First-principles data

formula, space group, system, measured, method, remark, result
ordered Na1.5Li1.5Sb, #187, -, -, DFT (PBEsol), -, theoretical density 2.830 g cm⁻³; average nearest-neighbor distance ⟨d_NN⟩ 2.923 Å; unit cell dimension a 5.022 Å; cell parameter along the c axis 8.955 Å; Na–neighbour distance averaged over the 9 closest atoms 3.177 Å; Li–neighbour distance averaged over the 9 closest atoms 3.171 Å
Na2LiCuTe2, #72, -, -, DFT (PBE), -, formation energy from the elements -0.7 eV/atom
Lu2InC, P63/mmc, "wavelength: 633, thickness: 10", -, "PBEsol, for the best-conducting or the mean polarisation", -, energy of the lowest-lying plasmon mode for the most conducting or the mean polarization 13.37 eV
RbY(SeO3)2, #62, -, -, r2SCAN meta-GGA, -, high-frequency dielectric constant 2.93; frequency of the softest optical mode at the Brillouin-zone center 42 cm⁻¹; highest zone-centre phonon wavenumber with the longitudinal-optical (LO) correction 884 cm⁻¹
GdBi2O4Cl, #123, -, -, DFT (PBE), -, formation energy from the elements -2.0 eV/atom
Ca3MoO6, #148, -, -, r2SCAN meta-GGA, -, theoretical density 3.76 g cm⁻³; energy relative to competing phases -1 meV atom⁻¹; cohesion energy 5.83 eV/atom
BiSbSe3, #8, "two-dimensional (2D) nanosheet, 2 ML", -, PBE+D3(BJ), -, cleaving energy 0.4 J/m2
Cs2Po, #225, -, -, r2SCAN meta-GGA, -, net spin moment 0.0 μB per atom
hexagonal lanthanum sesquioxide, #164, at 8 GPa, La2O3 (Ia-3) at ambient pressure: volume 18.62 Å³/atom (diffraction), r2SCAN meta-GGA, -, mean atomic volume 15 Å³ per atom
K2V(BO3)2, R-3m, -, -, r2SCAN+rVV10, -, theoretical density 3.28 g cm⁻³; energy relative to competing phases 38 meV atom⁻¹; cohesion energy 5.86 eV/atom
C (carbon), #227, -, "volume 5.67 Å³/atom (323 K, diffraction)", PBE+D2, -, mean atomic volume 6 Å³ per atom
cubic disilver oxide, -, -, band gap 1.2 eV (300 K), DFT (PBEsol), -, calculated VBM–CBM gap 0.0 eV
Fe3CrO6, C2, -, -, r2SCAN+U, -, mean atomic volume 11 Å³ per atom
YAgTe2, Fd-3m, -, "YAgTe2 (trigonal, CuScS2 type, P3m1): density 6.6 g/cm³ (X-ray)", r2SCAN+rVV10, -, theoretical density 6.51 g cm⁻³; energy relative to competing phases 63 meV atom⁻¹; cohesion energy 4.15 eV/atom
CaLa2PtO6, P21/c, -, -, r2SCAN+rVV10, -, formation energy from the elements -2.8 eV/atom
ordered EuSb0.5As0.5, #166, -, -, "r2SCAN+U, with Eu²⁺ and U = 5 eV", -, r2SCAN+U band gap including 4f electrons 0.00 eV
zinc-blende Si0.5Ge0.5, -, -, -, MS2, -, CBM effective mass 0.27 m₀
NaCl-type lanthanum monoselenide, -, -, -, DFT (PBE), -, net spin moment 0.0 μB per atom
L12 scandium trialuminide, -, -, -, r2SCAN meta-GGA, -, electrical resistivity at 300 K 6 μΩ·cm
SrCaIBr3, #7, -, -, "r2SCAN, of the electrons alone, at long wavelengths", -, birefringence Δn 0.007; real part of the refractive index 1.836
RuBe, #221, -, -, r2SCAN meta-GGA, -, net spin moment 0.0 μB per atom
Li3LuF6, #12, -, -, r2SCAN+rVV10, -, static ε_r 8
Hf4B4Bi3, #164, -, -, r2SCAN+rVV10, -, theoretical density 12.24 g cm⁻³; energy relative to competing phases 115 meV atom⁻¹; cohesion energy 6.01 eV/atom; density of states at the Fermi energy 0.43 per eV per atom
ordered In0.5Al0.5N, #160, (0001)-plane biaxial strain: -1.5%, -, r2SCAN+rVV10, -, hole eff. mass (directional harmonic avg.) 0.419 m₀
B2 AgZn, -, -, -, r2SCAN meta-GGA, -, net spin moment 0.0 μB per atom
ScRu2Sb, Fm-3m, (110) surface, -, r2SCAN+rVV10, -, γ_surf 2.1 J/m2
Na2SnF6 (sodium hexafluorostannate(IV)), #136, -, Na2SnF6 (tetragonal): density 3.64 g/cm³, r2SCAN meta-GGA, -, theoretical density 3.61 g cm⁻³; cohesion energy 4.13 eV/atom
Sm3Bi2, #139, -, -, r2SCAN meta-GGA, 4f moments left out, net spin moment 0.0 μB per atom
GaNbS2Se2, -, two-dimensional (2D) nanosheet, -, HSE06@PBE, doubtful, CBM depth below vacuum 4.9 eV
HfVOs4, #194, -, -, DFT (PBE), -, mean atomic volume 16 Å³ per atom
MnFe2TiO6, #146, -, -, r2SCAN+U, -, theoretical density 4.92 g cm⁻³; energy relative to competing phases 25 meV atom⁻¹
AlBN2, #6, strained +1.8% in shear between [010] and [100], -, rev-vdW-DF2, -, calculated VBM–CBM gap 1.6 eV